Simulation summary

We ran r2SCAN on BaNbO$_2$N [P4mm, No. 99] and found that its electron DOS effective mass is 1.1 m_e, its effective density of states at the conduction band edge at 300 K is 2.8e+19 cm⁻³, its energy of the next conduction band above the lowest one is 1.86 eV, its valence-band hole effective mass is 0.78 m_e, its density-of-states mass m$_d$* for holes is 8.0 m_e and its valence-band effective DOS at 300 K is 5.7e+20 cm⁻³. When a-Ta$_{0.8}$Si$_{0.2}$O$_{2.06}$N$_{0.23}$ deposited on Si$_3$Ge is calculated with r2SCAN with hybrid band edges (remark: a learned potential made the glass; this method failed its lab check), the band offset CBM(Ta$_{0.8}$Si$_{0.2}$O$_{2.06}$N$_{0.23}$) − CBM(Si$_3$Ge) is 0.597 eV and the band offset VBM(Si$_3$Ge) − VBM(Ta$_{0.8}$Si$_{0.2}$O$_{2.06}$N$_{0.23}$) is 3.68 eV. When I4/mcm SrS2(001) on Fd-3m Si(100) is calculated with r2SCAN+rVV10, the work per unit area to separate the interface into two free surfaces is 2.42 J/m^2 and the shortest film–substrate distance is 2.13 angstrom. When YMg$_3$Zn$_8$ [P3m1, No. 156] is calculated with r2SCAN, the 450 nm reflectance is 69 %, the 550 nm reflectance is 69 %, the 633 nm reflectance is 70 % and the 650 nm reflectance is 70 %. We ran HISS on YLuNi2Sb2 [P-4m2] (remark: doubtful: it includes the strain energy of another functional's geometry) and found that its YNiSb–LuNiSb mixing energy (F-43m endmembers as reference) is 2.351 meV/atom. When La$_3$BiO$_7$ [Cmcm, No. 63] is calculated with r2SCAN, the bulk modulus K is 135 GPa. When Hf$_5$MnCo$_6$ [Immm, No. 71] is calculated with r2SCAN, the formation enthalpy is -0.39 eV atom⁻¹. When Ga$_2$BAs$_3$ [I-4m2, No. 119] is calculated with HSE06, the theoretical bandgap energy is 1.35 eV. When Ba3Au8 [Immm] is calculated with r2SCAN, the 450 nm reflectance is 39 %, the 550 nm reflectance is 45 %, the 633 nm reflectance is 53 % and the 650 nm reflectance is 53 %. When Zn$_4$Hg$_2$S$_5$Se [P3m1, No. 156] is calculated with Stillinger-Weber (force field), the V/N is 21.8 Å3/atom. We ran r2SCAN+rVV10 with HSE06 band edges on monolayer α-In2Se3 (tetrahedral In down) on ZrTe2 (remark: this method failed a lab check: a barrier's change between two contacts, against spectra) and found that its Schottky barrier height for electrons is 1.038 eV and its Schottky barrier height for holes is 0.499 eV. When CuFeO2 [I213] is calculated with r2SCAN+U, the V/N is 16.7 Å3/atom. Experimentally, CuFeO2 (R-3m) has a volume of 11.41 Å³/atom (diffraction). When Sm$_3$MnGaS$_7$ [P6$_3$, No. 173] is calculated with r2SCAN, the average partial charge on samarium by Bader partitioning is 1.98 e, the average partial charge on manganese by Bader partitioning is 1.21 e, the average partial charge on gallium by Bader partitioning is 1.32 e and the average partial charge on sulfur by Bader partitioning is -1.21 e. When the (110) surface of Ru2IrCuAl2 [P4/mmm] (8.4 Å film) is calculated with BEEF-vdW, the work function Φ is 4.95 eV. When V (110)/WSe$_2$ monolayer is calculated with r2SCAN+rVV10, the rigid work of separation is 1.515 J/m^2, the vertical distance between the monolayer and the surface is 2.319 angstrom, the contact work function is 4.936 eV and the vacuum level (VL) shift due to the added sheet is -0.680 eV. We ran HSE06 on Ca$_\text{i}$ migration in zinc-blende ZnSe (doubly positive) (remark: this method missed its lab check) and found that its E$_m$ (3D) is 1.16 eV.